NiO48Rh8Sr7Te8 in P1
functional: HSE06
computed band gap: 1.61 eV

AlBa2S4 in P-1
functional: HSE06
computed band gap: 2.89 eV

Cs2CuF8 in C2/m
functional: HSE06
computed band gap: 2.09 eV

CaInMg in P4/nmm, under 1 GPa pressure
functional: HSE06
computed band gap: 0.00 eV

LiSrCuCl3F3 in P1
functional: PBEsol+DMFT
remark: not the ground state
computed band gap: 0.00 eV

Sr2PuNbO6 in C2/m
functional: r2SCAN
computed band gap: 0.35 eV

NSnSr3 in C2/m
functional: HSE06
computed band gap: 0.49 eV

AuCd6 in R-3
functional: HSE06
computed band gap: 0.00 eV

dhcp Au, initial structure: P63/mmc
functional: HISS+SOC
computed band gap: 0.00 eV
measured: Au (Fm-3m): band gap 0 eV (a metal, no gap)

Ir2PtRh in R3m
functional: r2SCAN
computed band gap: 0.00 eV

LaPu4S5 in C2/m
functional: HSE06
computed band gap: 0.00 eV

LiSe4TiV(010) in Cm, thickness t = 6.9 Å
functional: HSE06
computed band gap: 1.35 eV

Cd6STe5 in P3m1
functional: HSE06
computed band gap: 1.20 eV

Bi4As2S3 in P-3m1
functional: r²SCAN+rVV10
remark: without spin-orbit coupling
computed band gap: 0.00 eV

MnSn2Te4 in C2/m, 120° magnetic spiral
functional: HSE06
computed band gap: 0.00 eV

Cu6NbTe8W in P-4m2
functional: HSE06
computed band gap: 0.00 eV